At the r2SCAN, harmonic level, PbHg2O4 (space group Pbam) shows an upper bound over lower bound of the lowest forbidden phonon frequency range (DFT-r2SCAN, 1 if there is none) of 1, a ZPVE (r²SCAN) of 44.1 meV per atom and a vibrational contribution to the entropy at 298 K using the r²SCAN functional of 218.4 J/(mol K).
According to DFT (PBEsol), CuAu (space group Pmmn, no. 59) has a softest optical mode frequency at q = 0 (negative if unstable) of 72.54 1/cm, an average linear CTE at 300 K of 13.95 10⁻⁶/K, an overall Grueneisen parameter (T = 300 K) of 2.395, an isobaric heat capacity at 300 K of 49.98 J/(mol K) and an entropy at 298.15 K of 80.48 J/(mol K). Experiment gives Cu0.5Au0.5 (P4/mmm) a heat capacity of 24.77 J/(mol K) (298.15 K, isothermal calorimetry) and a standard entropy of 40.97 J/(mol K) (298.15 K, isothermal calorimetry). Experiment gives CuAu (ordered, face-centred tetragonal, P4/mmm) a linear thermal expansion coefficient of 13.3 10⁻⁶/K (293 K).
At the DFT (r2SCAN) level, Ru2Nb2La (space group I4/mmm, no. 139) shows an E above hull of 59 meV per atom, a cohesive energy per atom of 6.12 eV per atom, a total density of states (TDOS) at E_F of 0.77 per eV per atom, a Sommerfeld parameter γ from the bare DOS at E_F of 9.10 mJ/(mol K²) and a mass density of 8.39 g/cc.
According to PBEsol+DMFT, Tl-2212 (Tl2Cu2CaBa2O8) (at a pressure of 4 GPa) has an electronic heat capacity coefficient of 4.53 mJ/(mol K²).
According to DFT (r2SCAN), AuPt8La3 (space group R3m, no. 160) has an E above hull of 0.0 meV per atom, a cohesive energy per atom of 6.08 eV per atom, a total density of states (TDOS) at E_F of 0.56 per eV per atom, a Sommerfeld parameter γ from the bare DOS at E_F of 15.8 mJ/(mol K²), a mass density of 15.54 g/cc and an energy of formation including the spin-orbit interaction of -0.994 eV per atom.
According to DFT (r2SCAN), YAgAuZn (space group F-43m) has an E above hull of 108 meV per atom, a cohesive energy per atom of 3.42 eV per atom, a total density of states (TDOS) at E_F of 0.54 per eV per atom, a Sommerfeld parameter γ from the bare DOS at E_F of 5.08 mJ/(mol K²), a mass density of 9.81 g/cc and an energy of formation including the spin-orbit interaction of -0.464 eV per atom.
At the DFT (r2SCAN) level, Zn2IrMg (space group Fm-3m, no. 225) shows an E above hull of 60 meV per atom, a cohesive energy per atom of 3.25 eV per atom, a total density of states (TDOS) at E_F of 0.36 per eV per atom, a Sommerfeld parameter γ from the bare DOS at E_F of 3.36 mJ/(mol K²), a mass density of 10 g/cc and an energy of formation including the spin-orbit interaction of -0.294 eV per atom.
According to DFT (r2SCAN), V4NbHf (space group F-43m, no. 216) has an E above hull of 30 meV per atom, a cohesive energy per atom of 5.25 eV per atom, a total density of states (TDOS) at E_F of 1.47 per eV per atom, a Sommerfeld parameter γ from the bare DOS at E_F of 20.76 mJ/(mol K²), a mass density of 8.43 g/cc and an energy of formation including the spin-orbit interaction of -0.006 eV per atom.
At the r2SCAN+rVV10, quasi-harmonic to first order, at constant pressure, with the electrons' part, if any level, SnTe (space group R3m) shows a C_p(300 K) from r2SCAN of 49.6 J/(mol K). When SnTe (NaCl type, Fm-3m) is measured, the heat capacity is 12 cal/(mol K) (300 K).
According to r2SCAN+rVV10, NiLa2As (space group Cmcm, no. 63) has an E above hull of 79 meV per atom, a cohesive energy per atom of 5.07 eV per atom, a total density of states (TDOS) at E_F of 0.61 per eV per atom, a Sommerfeld parameter γ from the bare DOS at E_F of 5.76 mJ/(mol K²) and a mass density of 6.28 g/cc.
According to r2SCAN+rVV10, Sn3LaSe6 (space group P2_1/m, no. 11) has an E above hull of 73 meV per atom, a cohesive energy per atom of 3.95 eV per atom, a total density of states (TDOS) at E_F of 0.28 per eV per atom, a Sommerfeld parameter γ from the bare DOS at E_F of 6.7 mJ/(mol K²), a mass density of 5.96 g/cc and an energy of formation including the spin-orbit interaction of -0.866 eV per atom.
At the a learned potential, harmonic, on a structure that the potential relaxed and DFT didn't level, rock salt HfN (space group Fm-3m, no. 225) shows a MLIP ratio of the top to the bottom of the first phonon gap (1 if gapless) of 2.84, a zero-point energy from a machine-learned potential of 60.9 meV per atom and a S_vib (298 K, MLIP) of 44.4 J/(mol K). Experimentally, it has a standard entropy of 45.66 J/(mol K) (298 K).
According to PBEsol+DMFT, the (001) surface of FeTiP (space group Pnma, no. 62) (film thickness 10.1 Å) has an electronic heat capacity coefficient of 19.440 mJ/(mol K²).
At the PBEsol+DMFT level, Al5RhNi2 (space group P2, no. 3) shows an electronic heat capacity coefficient of 6.448 mJ/(mol K²).
At the PBEsol+DMFT level, Cu6Ni (space group R-3, no. 148) shows an electronic heat capacity coefficient of 7.826 mJ/(mol K²).
At the DFT (r2SCAN) level, Al7Zr6 (space group R-3m, no. 166) shows an E above hull of 0.0 meV per atom, a cohesive energy per atom of 5.12 eV per atom, a total density of states (TDOS) at E_F of 0.50 per eV per atom, a Sommerfeld parameter γ from the bare DOS at E_F of 15.3 mJ/(mol K²) and a mass density of 5.01 g/cc.
According to PBEsol+DMFT, ZnIrFeTa (space group F-43m, no. 216) has an electronic heat capacity coefficient of 1.864 mJ/(mol K²).
According to r2SCAN+U, MnZnCa3O6 (space group R-3c, no. 167) has a constant-volume heat capacity at 50 K of 24 J/(mol K), a constant-volume heat capacity at 100 K of 88 J/(mol K), a constant-volume heat capacity at 200 K of 177 J/(mol K), a constant-volume heat capacity at 298 K of 219 J/(mol K), a constant-volume heat capacity at 600 K of 258 J/(mol K) and a constant-volume heat capacity at 1000 K of 268 J/(mol K).
At the r2SCAN+rVV10 level, Sc4SrTe6 (space group Cmcm, no. 63) shows an E above hull of 59 meV per atom, a cohesive energy per atom of 4.57 eV per atom, a total density of states (TDOS) at E_F of 0.50 per eV per atom, a Sommerfeld parameter γ from the bare DOS at E_F of 12.9 mJ/(mol K²), a mass density of 5.48 g/cc and an energy of formation including the spin-orbit interaction of -1.488 eV per atom.
At the DFT (r2SCAN) level, InRuLa2C (space group P4/mmm, no. 123) shows an E above hull of 83 meV per atom, a cohesive energy per atom of 5.23 eV per atom, a total density of states (TDOS) at E_F of 0.49 per eV per atom, a Sommerfeld parameter γ from the bare DOS at E_F of 5.85 mJ/(mol K²) and a mass density of 7.23 g/cc.
According to r2SCAN+U, perovskite MnCaO3 (space group Pnma, no. 62) has a lattice vibrational entropy at 50 K of 2.0 J/(mol K), a lattice vibrational entropy at 100 K of 14.0 J/(mol K), a lattice vibrational entropy at 200 K of 50.5 J/(mol K), a lattice vibrational entropy at 298 K of 84.0 J/(mol K), a lattice vibrational entropy at 600 K of 159.0 J/(mol K) and a lattice vibrational entropy at 1000 K of 219.5 J/(mol K).
At the r2SCAN, quasi-harmonic to first order, at constant pressure, with the electrons' part, if any level, Zr2Hf3Si4 (space group P2_1/c, no. 14) shows a C_p(300 K) from r2SCAN of 207.0 J/(mol K).
At the r2SCAN+rVV10 level, BaLiTe2 (space group P4/nmm, no. 129) shows an E above hull of 41 meV per atom, a cohesive energy per atom of 3.68 eV per atom, a total density of states (TDOS) at E_F of 0.12 per eV per atom, a Sommerfeld parameter γ from the bare DOS at E_F of 1.12 mJ/(mol K²), a mass density of 5.29 g/cc and an energy of formation including the spin-orbit interaction of -1.463 eV per atom.
At the DFT (r2SCAN) level, Fe4ErGe2 (space group P4_2/mnm, no. 136) shows an E above hull of 63 meV per atom, a total density of states (TDOS) at E_F of 0.49 per eV per atom, a Sommerfeld parameter γ from the bare DOS at E_F of 8.12 mJ/(mol K²), a mass density of 8.49 g/cc and a total magnetization excluding 4f moments of 9.83 μB per formula unit.